[r²SCAN] tetragonal La₂RhAu₃Zn₄ [No. 115]: compression modulus = 99 GPa
[TPSS] K2HgGeSe4 [I-42m]: me* = 0.44 m_e
[r²SCAN] rhombohedral Sr₂AgO₂Br(112̄0) [No. 166], 4.0 Å slab: surface energy per unit area = 0.62 J/m^2
[r²SCAN] monoclinic MnPd₄Pt [No. 10]: DOS(EF) = 1.14 per eV per atom
[r²SCAN] monoclinic Ba₂(TeO₂)(TeO₃) [No. 6] (remark: signs depend on the cell's orientation): Pockels coefficient r23 = -1.04 pm/V, Pockels coefficient r42 = 0.91 pm/V, Pockels coefficient r13 = 0.82 pm/V, Pockels coefficient r53 = -0.79 pm/V, Pockels coefficient r33 = 0.64 pm/V, Pockels coefficient r62 = -0.42 pm/V
[OFR2] WMoSi2C4 [P3m1]: formation energy = 0.14 eV per atom
[r2SCAN+rVV10 with HSE06 band edges] Ba₃V₂O₈ (0001) covered by Nb₂O₅ (100): hole barrier from the film into the substrate = -0.66 eV, electron barrier from the substrate into the film = -1.90 eV
[PBEsol] thortveitite-type In₂Ge₂O₇, +0.5% isotropic strain within the (001) plane: volume = 13.1 Å³ per atom [lab value: unstrained In2Ge2O7 (C2/m): volume 12.54 Å³/atom (diffraction)]